{"compound": "Na₄OsH₆", "space_group": "R-3c", "method": "HSE06", "calculated band gap [eV]": 3.32}
{"compound": "SrZnO₂", "space_group": "R-3m", "method": "DD-RSH-CAM+SOC", "calculated band gap [eV]": 5.56, "measured": "SrZnO2 (Pnma): band gap = 3.95 eV (nanostructure, optical absorption edge)"}
{"compound": "K₄CrS₄", "space_group": "P4₂/nmc", "method": "r2SCAN+rVV10", "calculated band gap [eV]": 1.08}
{"compound": "Ca₃AlGa₂Si₂NbO₁₄", "space_group": "C2", "system": "-0.5% uniaxial strain parallel to [100]", "method": "HSE06", "calculated band gap [eV]": 5.42}
{"compound": "MgVO₂", "space_group": "C2/m", "system": "ε = +2% along [100], all other strain components zero", "method": "LC-ωPBE", "calculated band gap [eV]": 8.45}
{"compound": "Pt2TiO6", "space_group": "Pnma", "method": "r2SCAN+U", "calculated band gap [eV]": 1.87}
{"compound": "Co2ZnGe", "space_group": "P4/mmm", "method": "HISS", "calculated band gap [eV]": 0.00}
{"compound": "PbTi2O6", "space_group": "C2/m", "method": "GW (G0W0 from r2SCAN)", "calculated band gap [eV]": 2.40}
{"compound": "Ba6AgN2", "space_group": "C2/m", "method": "r2SCAN+rVV10", "calculated band gap [eV]": 0.00}
{"compound": "Ti₅PtZn₄", "space_group": "P4/mmm", "method": "r2SCAN", "calculated band gap [eV]": 0.00}
{"compound": "VW3CN3", "space_group": "Pmm2", "method": "r2SCAN", "calculated band gap [eV]": 0.00}
{"compound": "Y6C2O2N", "space_group": "P-3m1", "method": "r2SCAN", "calculated band gap [eV]": 0.00}
{"compound": "AsF₄", "space_group": "P1", "system": "at a pressure of 4.5 GPa", "method": "HSE06+D3(BJ)", "calculated band gap [eV]": 6.62}
{"compound": "Ti₃Co₂Cu", "space_group": "P4/mmm", "system": "applied [001]–[100] shear of +2.25%", "method": "LDA (VWN)", "calculated band gap [eV]": 0.00}
{"compound": "CrAsS", "space_group": "P2₁3", "method": "r2SCAN", "calculated band gap [eV]": 1.37}
{"compound": "GaAs", "space_group": "P4₂/mnm", "method": "PBEsol+D3(BJ)", "calculated band gap [eV]": 0.46, "measured": "GaAs (phase not stated): band gap = 1.42 eV (crystalline material)"}